[HISS] Ag2SnTe3 (Fdd2), (010) surface, 13.5 Å film: surface IP = 5.70 eV
[r2SCAN+rVV10 with HSE06 band edges] 2H beta-gallium selenide, V_{Ga} (remark: further charges may be stable): ZPL for capture of a valence-band hole (initial charge state -2) = 1.67 eV, relaxation energy E_rel (hole capture, initial charge -2) = 0.40 eV, average vibrational quantum for hole capture by a center of charge -2 = 12 meV, S (Huang–Rhys, lower bound) for h⁺ capture at q = -2 = 33.9, classical hole capture barrier (q = -2) = 1.02 eV, emission peak energy for radiative hole capture in charge state -2 = 1.27 eV
[PBEsol] MgHfPd2 (Cmmm): cell volume per atom = 16.9 Å^3/atom
[r2SCAN+rVV10] ZnGa2TeSe3 (P1) (remark: without LO-TO splitting): ω_max(Γ) = 248 cm^-1
[HSE06, as a correction to r2SCAN+rVV10] Al5As3S3 (Pmm2), (010) surface (remark: from the mean of two faces 1.1 eV apart; a learned potential puts a cut that couldn't be used 0.11 J/m² lower): surface ionisation potential at the HSE06 level = 6.13 eV, EA (HSE06, most stable surface) = 3.98 eV
[r2SCAN] Ag2CdSiSe2S2 (Fmm2): incompressibility = 58 GPa
[r2SCAN+U] RbMnAs2O7 (P-1): occupation n_4p per As atom = 1.2, DOS-weighted average of E − E_VBM over occupied As 4p states = -5.33 eV, occupation n_2p per O atom = 5.0, DOS-weighted average of E − E_VBM over occupied O 2p states = -3.06 eV
[r2SCAN+D3(BJ)] WOCl4 (tungsten oxytetrachloride) (P-1): cell volume per atom = 24.1 Å^3/atom; vs experimental value: WOCl4 (I4): volume 23.94 Å³/atom (diffraction)
[HSE06] gahnite (zinc aluminate): electronic dielectric constant = 3.13, refractive index (RI) = 1.77, birefringence = 0.000, electronic zero-frequency reflectivity R(0) = 0.077, electronic contribution to the polarizability = 6.54 Å³ per formula unit; vs experimental value: refractive index 1.8 (gahnite, at 589 nm, approximate value)
[HSE06] CuGaI4 (P-42c): computed smallest valence-to-conduction band separation at the same k-point = 2.73 eV
[r2SCAN] PdPt5Sb2 (Pbam): cell volume per atom = 17.1 Å^3/atom
[r2SCAN] YNiAs (P-6m2): average partial charge on yttrium by Bader partitioning = 1.77 e, average partial charge on nickel by Bader partitioning = -0.59 e, average partial charge on arsenic by Bader partitioning = -1.18 e
[r2SCAN + SOC] perovskite cesium cadmium fluoride, electron transport: maximum PF/τ at room temperature = 2.7 ×10¹⁰ W/(m K² s), maximum PF/τ at 600 K = 7.6 ×10¹⁰ W/(m K² s), maximum PF/τ at 900 K = 14 ×10¹⁰ W/(m K² s)
[r2SCAN+rVV10 with HSE06 band edges] Pmmn CuTe(001) on top of P4_2/mnm GeO2(100) (remark: this method failed a lab check: a barrier's change between two metals on one substrate): n-type SBH = 0.00478 eV, p-type SBH = 3.75 eV
[r2SCAN+rVV10] BaCaMgSb2 (Cmc21): incompressibility = 38 GPa
[PBEsol] Ag2AuIn (P4/mmm), on the lattice of Pd2AuIn: nearest-neighbor distance averaged over all atoms = 2.815 Å, ⟨d_NN⟩ (Ag site, 12-fold coordination) = 2.845 Å
[r2SCAN] PuCuSbH (P3m1): energy above hull (E_hull) = 0.0 meV per atom, cohesive energy (E_coh) = 3.64 eV per atom, mass density = 10.05 g/cc, E_form (SOC) = -0.616 eV per atom
[r2SCAN+rVV10] amorphous Si78Y22 oxynitride with 73% N (remark: a learned potential made the glass): average Born dynamical charge of nitrogen = -2.50 e, average Born dynamical charge of oxygen = -2.15 e, average Born dynamical charge of silicon = 3.21 e, average Born dynamical charge of yttrium = 3.69 e
[r2SCAN] Hf4GaAlC2 (P-6m2): Al quadrupolar coupling constant C_Q (absolute value) = 18.3 MHz, highest zero-field quadrupole resonance frequency of the Al nuclei = 5.49 MHz, EFG V_zz (C) = 0.31 ×10²¹ V/m², C-site field-gradient asymmetry parameter = 0.00
[r2SCAN+rVV10] La6GeP2S3 (C2/m): N_5d(E_F) of La in states/(eV·La atom) = 0.46, N_4f(E_F) of La in states/(eV·La atom) = 0.071, N_4s(E_F) of Ge in states/(eV·Ge atom) = 0.001, N_4p(E_F) of Ge in states/(eV·Ge atom) = 0.18, N_3p(E_F) of P in states/(eV·P atom) = 0.061, N_3p(E_F) of S in states/(eV·S atom) = 0.049
[r2SCAN+rVV10] Sn2PO4 (C2) (remark: elastically unstable): 46 component of the elastic stiffness tensor in Voigt notation = 5.6 GPa
[HSE06] ScRhGa (P-6m2): incompressibility = 132 GPa
[r2SCAN] MgHg2 (I4/mmm): volume-normalized absorption cross section of a small nanosphere in water (400–700 nm) = 8.3 μm²/μm³, volume-normalized absorption cross section of a small nanosphere in water (700–1350 nm) = 2.6 μm²/μm³
[r2SCAN+rVV10 with HSE06 band edges] film of R-3 MgPSe3(0001) on P4_2/mnm GeO2(110): barrier height for holes going from MgPSe3 to GeO2 = 2.71 eV, barrier height for electrons going from GeO2 to MgPSe3 = 1.97 eV
[r2SCAN] ZnBe3O4 (I-42m), V_{Be}⁰, site 2b at 0 0 0.5, Be-rich: unrelaxed E_form = 9.32 eV, change in total magnetic moment = 2 μ_B
[r2SCAN] Y4Si2C (C2/m): average partial charge on yttrium by Bader partitioning = 1.48 e, average partial charge on silicon by Bader partitioning = -1.78 e, average partial charge on carbon by Bader partitioning = -2.36 e
[PBEsol] TiWCu (P4/nmm), +3.6% biaxial strain in the (110) plane: λ = 0.324, electron mean free path λ (300 K) = 8.220 nm
[r2SCAN] Sc3Hf2NbN6 (C2/m): position of the reflectivity dip = 390 nm, reflectance R(λ_dip) = 11 %
[PET-MAD-S 1.6 (machine-learned potential)] HfZrGe4 (Amm2), 1 + 1 superlattice: incompressibility = 103 GPa
[r2SCAN] Cd2ZnSe2S (Cmc2_1): refractive index for light polarized along the a axis = 2.473, index of refraction for b-polarized light = 2.454, refractive index n_c (E ∥ c) = 2.461
[PBEsol] K2CdSnO4 (I-4): electron band mass = 0.37 m₀
[r2SCAN with HSE06 band edges] LaC2 deposited on InAlAs2(001) (remark: this method failed its lab check): n-type SBH = -0.19 eV, p-type SBH = 1.55 eV